Simulation summary

NaSbTe2 [R-3m] | r2SCAN+rVV10 | E_form -0.53 eV atom⁻¹
gray tin (elemental tin), 6 GPa | PBEsol | density of electronic states g(E) within roughly 0.2 eV on either side of the Fermi level 0.028 states/eV per atom | Voigt–Reuss–Hill shear modulus 22.69 GPa | E_VRH 61.37 GPa | elastic stiffness c11 89.43 GPa | elastic stiffness c12 59.06 GPa | elastic stiffness c44 29.71 GPa; vs experimental value: Sn (Fd-3m) at ambient pressure: C11 69 GPa (semiconducting form), C12 29.3 GPa (inelastic neutron scattering); Sn (I41/amd) at ambient pressure: Young's modulus 50 GPa; Sn (gray tin (α), Fd-3m) at ambient pressure: C44 36 GPa (single crystal); Sn (β, I41/amd) at ambient pressure: shear modulus 18 GPa
technetium(III) bromide [C2/c] | r2SCAN+rVV10 | theoretical direct gap Eg^dir 0.33 eV
Fe(SO4)F [C2/c] | r2SCAN | magnetic moment 0.00 μB/atom
K2NiF4 [I4/mmm] | HSE06 | maximum local moment m_max 1.75 μ_B | magnetisation μ0M 0.00 T | energy change from FM to the most stable non-FM ordering -46 meV per magnetic atom; vs experimental value: ordered moment 2 μB (K2NiF4 type, for Ni)
LiNiRh2 [Imm2] | PBEsol+DMFT at 600 K with a fixed double counting | magnetic-ion PDOS normalized to the total DOS at the poorer DMFT gap edge (0 when the gap is absent or determined by a wide band) 0.0 %
B2C2Ce [I4/mcm] | r2SCAN | E_form -0.52 eV atom⁻¹
MgPbSeTe [R3m] | PET-OMAD-S (machine-learned potential) | wavenumber of the lowest-lying optical phonon at the Brillouin zone centre (negative if imaginary) 65.18 cm-1
half-Heusler lithium zinc phosphide, -1% [001] uniaxial strain | PBE0 | theoretical band-gap energy 2.52 eV; vs experimental value: unstrained LiZnP (half-Heusler, F-43m): band gap 2.04 eV
OTe2Ti2 [I4/mmm] | LDA | E_form -1.62 eV atom⁻¹
BaKP [P6_3/mmc] | perturbation theory for the dielectric response (r2SCAN) | high-frequency dielectric constant ε∞ used in the polaron model 6.80
antifluorite dipotassium selenide, keeping the K2S lattice | PBE+D3(BJ) (remark: doubtful) | harmonic average of the effective mass of holes over crystal directions 2.564 m₀
BF2LiO [Cc] | PBE | theoretical band-gap energy 6.78 eV
In3La8Pd2Y4 [I4/mmm] | r2SCAN | maximum local moment m_max 0.17 μ_B | magnetisation μ0M 0.09 T | unsigned degree of spin polarisation at EF 21 % | energy change from FM to the most stable non-FM ordering 5.4 meV per magnetic atom
half-Heusler TiCoSb [F-43m] | revTPSS | V/N 16.4 Å3/atom
α-lithium aluminium oxide, (0001) in-plane biaxial strain of +2.4%, no out-of-plane cell relaxation | PBE | wavenumber of the lowest-lying optical phonon at the Brillouin zone centre (negative if imaginary) 200.1 cm-1 | orientationally averaged electronic relative permittivity εr,∞ 3.146
AlIn2N4Sc [R-3m] | PBEsol | CBM effective mass 0.48 m₀
K3MoF6 [Fm-3m] | r2SCAN | D_calc 2.98 g/cc | atomization energy per atom 4.21 eV atom⁻¹; vs experimental value: density 3.23 g/cm³ ((NH4)3FeF6 type)
Cs6AuPb8 [R-3] | r2SCAN | magnetic moment 0.00 μB/atom
wurtzite AlN [P63mc], -0.5% biaxial strain in the (10-10) plane | PBEsol | bulk elastic modulus 207 GPa; vs experimental value: unstrained AlN (wurtzite, P63mc): bulk modulus 210 GPa (300 K, adiabatic, derived from single-crystal stiffnesses)
BPS4 [P-43n] | r2SCANh | E_form -0.34 eV atom⁻¹
rocksalt barium monoselenide, uniaxially strained by -1.5% along [110], zero transverse strain | GW (G0W0@PBE) | theoretical band-gap energy 3.03 eV; vs experimental value: unstrained BaSe (Fm-3m): band gap 3.6 eV
ordered In0.625Sc0.375N [P-42m] | LDA | theoretical smallest valence-to-conduction band gap at the same k-point 1.337 eV
K2O3PbSn [P2_1] | PBEsol | ferroelectric double-well depth 13.8 meV/atom | polarisation reversal barrier 13.8 meV/atom